Calculated properties

HISS predicts that KMgCuS2 [P2/c] (at 3 GPa) has a frequency of the lowest Γ-point optical mode (negative values denote imaginary frequencies) of 42.39 cm-1.
DFT (r2SCAN) predicts that PtAu2Al6 [Immm] has a distance between the nearest platinum and aluminum atoms of 2.54 Å and a distance between the nearest gold and aluminum atoms of 2.60 Å.
r2SCAN+rVV10 with HSE06 band edges predicts that a potassium-site vacancy in antifluorite K2PtCl6 (atomic chemical potentials pinned by the products of host decomposition) (remark: further charges may be stable) has a formation energy (E_F = E_g/2) of 1.91 eV.
mBEEF predicts that Ba2NH [R3m] has a calculated largest eigenvalue gap in the neighborhood of the Fermi level of 1.951 eV and a calculated E_LUMO − E_HOMO of 1.951 eV.
hybrid DFT (HSE06) gives an oxygen-site vacancy in a-O0.6667Ge0.3333 (site-to-site average) (remark: this method failed its lab check; a learned potential made the glass) a (2+/0) defect level above the top of the valence band of 2.59 eV, a (2+/0) defect level below the bottom of the conduction band of 2.64 eV, a (0/2-) defect level above the top of the valence band of 5.08 eV and a (0/2-) defect level below the bottom of the conduction band of 0.15 eV.
DFT (r2SCAN) predicts that Cu2Au3 [C2/m] has a DOS(E_F) of 0.28 per eV per atom.
r2SCAN+U predicts that CuCoCrF6 [P-31c] has a linear pressure coefficient of E_g of -18.5 meV/GPa, a calculated derivative of the band gap with respect to ln V of 1.22 eV, a calculated volume deformation potential of the minimum direct band gap of 1.14 eV, a volume dependence of the magnetic moment, ∂ln m/∂ln V of -0.05 and a bulk modulus B of 66.3 GPa.
DFT (r2SCAN) predicts that C4H10Bi [P2_1/c] has an electronic band gap at the r2SCAN level without SOC of 2.77 eV.
SevenNet-l3i5 (machine-learned potential) predicts that YNaSn2S4 [P2/m] has a shear modulus (VRH average) of 23.47 GPa, an aggregate Young's modulus Y (VRH) of 60.86 GPa, a ν_VRH of 0.296, a polycrystalline P-wave velocity of 4.440 km/s, a polycrystalline transverse sound velocity of 2.389 km/s and a θ_D^el of 274.9 K.
DFT (r2SCAN) gives La2PtGe2 [C2/m] an average interband contribution to Im(ε) in the 800–2500 nm range of 24.
r2SCAN+rVV10 gives K2CeU2S6 [C2/m] a magnetic moment of 0.55 Bohr magnetons per atom.
rMS-RPBEl gives CoIrHf3Si4 [Cm] a density of electronic states g(E) within roughly 0.2 eV on either side of the Fermi level of 0.506 states/eV per atom.
DFT-PBEsol predicts that Hf2CN [P63/mmc] has a resistivity ρ at 300 K of 35.2 micro-ohm cm.
hybrid DFT (HSE06) predicts that YSc2N3 [P-3m1] has a cell volume per atom of 12.4 Å^3/atom.
DFT (r2SCAN) gives Ti3SiN [Cmcm] a ⟨q_Bader⟩(Ti) of 1.26 e, a ⟨q_Bader⟩(Si) of -1.88 e and a ⟨q_Bader⟩(N) of -1.89 e.
r2SCAN+rVV10 gives ThHTeBr [R3m] an enthalpy of formation of -1.40 eV atom⁻¹.
DFT (r2SCAN) predicts that Ru2AlSi [P4/mmm] has a spectral extent of optical hyperbolicity of 0.00 eV and an average interband contribution to Im(ε) in the 800–2500 nm range of 3.6.
r2SCAN+rVV10 predicts that Rb4Y3PuTe8 [R-3m] has an ab-plane effective electron mass of 14 m_e.
r2SCAN+U gives Zn3Ni2Mn4O12 [C2/c] a bulk-to-shear modulus ratio of 2.61, a longitudinal speed of sound of 7.06 km/s, a v_t of 3.56 km/s, a Debye velocity of 3.99 km/s, a Debye temperature of 545 K and a lower limit of lattice thermal conductivity of 1.7 W/(m·K).
hybrid DFT (HSE06) predicts that F vacancy in La2NBr2F [Ibam] has a (+/0) defect level above the top of the valence band of 2.37 eV, a (+/0) defect level below the bottom of the conduction band of 1.39 eV, a (0/-) defect level above the top of the valence band of 3.32 eV and a (0/-) defect level below the bottom of the conduction band of 0.44 eV.
DFT (r2SCAN) predicts that Mn2Ni9Sn [P4/mmm] has a bulk elastic modulus of 184 GPa.
DFT (r2SCAN) predicts that LiIrSe2 [R-3m] (+3% (11-20) biaxial strain, out-of-plane dimension fixed) has a frequency of the lowest Γ-point optical mode (negative values denote imaginary frequencies) of -76.96 cm-1.
DFT (r2SCAN) predicts that ZrPtCuSi2 [I-4m2] has an enthalpy of formation of -0.78 eV atom⁻¹.
DFT (r2SCAN) gives WNi6Zn [P4/mmm] a bulk elastic modulus of 228 GPa.
DFT (r2SCAN) predicts that Nb4W3Mo2 [P-3m1] has an enthalpy of formation of -0.09 eV atom⁻¹.
hybrid DFT (HSE06) predicts that ZnCoPd6 [P-3m1] (2/2 superlattice) has a magnetic moment of 0.44 Bohr magnetons per atom.
r2SCAN+rVV10 predicts that KSb2Se4 [P-1] has a n(K 3p) per atom summed over filled states of 6.0, a mean energy of the filled potassium 3p states measured from the valence band edge of -13.93 eV, a n(Sb 5s) per atom summed over filled states of 1.8, a mean energy of the filled antimony 5s states measured from the valence band edge of -8.65 eV, a n(Sb 5p) per atom summed over filled states of 2.6 and a n(Se 4p) per atom summed over filled states of 4.5.
hybrid DFT (HSE06) predicts that Ca4As3 [I-43d] has a calculated band gap E_g of 0.00 eV.
DFT (r2SCAN) predicts that Cs2KMnF6 [Fm-3m] has an aggregate shear modulus of 18.7 GPa, a tensile modulus (isotropic) of 48.5 GPa and a Poisson's ratio of a randomly oriented polycrystal of 0.294.
TASK gives Kr [P6_3/mmc] (remark: doubtful) a reciprocal of the direction-averaged inverse hole effective mass of 3.942 m_e.
DFT (r2SCAN) predicts that La3Ni4Si4 [Immm] has a total e–ph coupling constant of 0.61, a relative contribution of the three lowest phonon branches to λ of 22 %, a SC transition temperature (Tc) of 2.5 K, an anisotropic T_c of 2.6 K, a McMillan superconducting critical temperature of 2.8 K and an Allen–Dynes T_c of 2.9 K. In experiments on La3Ni4Si4 (Immm), the superconducting temperature is 1 K.
r2SCAN with spin–orbit coupling gives ordered Ba1.5Sr0.5Ge [Ibam] a SOC-induced valence-band spin splitting of 0.00 meV, an α (VB spin splitting) of 0.00 eV Å, a CB spin splitting of 0.00 meV and a conduction-band spin-splitting constant α of 0.00 eV Å.